Computed values

compound  symmetry  case  functional  volume [Å³/atom]  expt.
Zr4NiGa3  Pmm2  -  r²SCAN  18.6  -
Ca2MnGeSi2  Fddd  -  PBE  21.5  -
WRh7  Fm-3m  -  r²SCAN  13.9  -
Hf3TaBi2As2  P3m1  -  PBEsol  21.4  -
La2Cu2AlGa5  Amm2  uniaxially strained by +2.4% along [001]  r²SCAN  19.3  -
Mg34SiTe36  P-4m2  -  r2SCAN+rVV10  33.4  -
HgZn5S4Se2  P3m1  -  PBEsol+D3(BJ)+U  19.9  -
UFe2Ge2  I4/mmm  -  SevenNet-0 (machine-learned potential)  15.6  -
LiZnN  F-43m  -  LAK  9.9  volume 9.67 Å³/atom (diffraction)
Sc3Zr3TiN8  R-3m  -  r²SCAN  12.0  -
Ba3Al2Bi4  C2/c  -  HSE06  38.3  -
AgInTeSe  I212121  -  r2SCAN+rVV10  30.4  -
AuSn4P2  C2/m  -  r2SCAN+rVV10  24.4  -
BeCuAgGeTe4  I-4  -  PBEsol  26.5  -
Al3Sb2Se  Immm  -  HSE12s+SOC  21.9  -
YInO3  Pna21  -  PBEsol  12.9  YInO3 (P63cm): volume 13.86 Å³/atom (diffraction)
YAgBi2  P4/nmm  -  r2SCAN+rVV10  25.9  -
Mo4BeB3  Pmm2  -  r²SCAN  10.5  -
VMn2NiP2  Pmc21  -  r²SCAN  12.2  -
LaSc5  R32  -  r²SCAN  26.6  -
10H-SiC  P3m1  under an applied pressure of 8 GPa  PET-MAD-S 1.6 (machine-learned potential)  10.0  SiC (P3m1) at ambient pressure: volume 10.34 Å³/atom (diffraction)
rutile VO2  -  -  vdW-DF-cx  9.7  volume 9.77 Å³/atom (diffraction)
MnPdNi2  C2/m  -  PBEsol  12.0  -
PbBiSbO6  P-31c  -  r²SCAN  14.3  -
Hf6GeAs2  P-62m  P-62m order with 50% unlike pairs  PET-MAD-S 1.6 (machine-learned potential)  19.1  -
Ni3ScF15  P63  -  r²SCAN  13.0  -
Sr2BiI  R-3m  -  HSE06  41.5  -
LaNiC  P42/mmc  -  r²SCAN  17.3  -
Co3Pd2Si5  P4/mmm  -  r2SCAN+rVV10  11.7  -
KLu2CuS4  Cmcm  -  r²SCAN  21.6  -
InGa3N3Sb  Cm  (001) biaxial strain, ε = -2.4%  PBEsol  18.1  -
Rb2TlPaI8  P-1  -  r2SCAN+rVV10  45.4  -